With HSE06, we obtain for BaRuO4 [Pnma] a theoretical E<sub>g</sub>^dir of 2.47 eV.
Calculations on P63/mmc InSe(0001) on P-421m BaS3(101) with r2SCAN+rVV10 yield an interface separation energy of 0.28 J/m^2, a shortest nearest-neighbour distance across the interface of 3.24 Å and an interfacial dipole of 0.11 eV.
Calculations on α-SnSe [Pnma] with RPBE yield a bulk modulus B of 9 GPa. In the lab, it shows a bulk modulus of 31.1 GPa (alpha-SnSe, GeS type, orthorhombic Pnma, synchrotron powder XRD in DAC).
With r2SCAN with HSE06 band edges, we obtain for interstitial H in Cd3ZnO4 [Pmn21] (in the growth that favours it most) a formation energy in the +1 charge state with the Fermi level at the valence band maximum of -1.01 eV.
Calculations on CaIr<sub>2</sub>ZnSi [P4/nmm] with r2SCAN yield an EFG tensor eigenvalue V<sub>zz</sub> for Ca of 1.50 ×10²¹ V/m², an asymmetry parameter of the electric field gradient at Ca of 0.00, a Ca quadrupolar coupling constant C<sub>Q</sub> (absolute value) of 1.48 MHz, a Ca NQR frequency ν<sub>NQR</sub> (highest line) of 0.317 MHz, an EFG tensor eigenvalue V<sub>zz</sub> for Zn of -0.77 ×10²¹ V/m² and an asymmetry parameter of the electric field gradient at Zn of 0.00.
Calculations on TiNb4Zn [P4/mmm] with r2SCAN yield a real part of the dielectric constant at a wavelength of 633 nm of -5.5 and an ε<sub>2</sub> at 633 nm of 22.
Calculations on W<sub>2</sub>Ru<sub>4</sub>IrPt [C2] (Amm2 ordering) with HSE06 yield a theoretical electronic band gap of 0.00 eV.
With HSE06, we obtain for Al migration by the vacancy mechanism in ZnSe [F-43m] (zinc-blende, on Zn's site, paired with a vacancy of Zn, charge -1) a ΔE<sub>m</sub> for 3D migration of 1.52 eV and a peak energy of the highest guest-atom jump of 1.52 eV.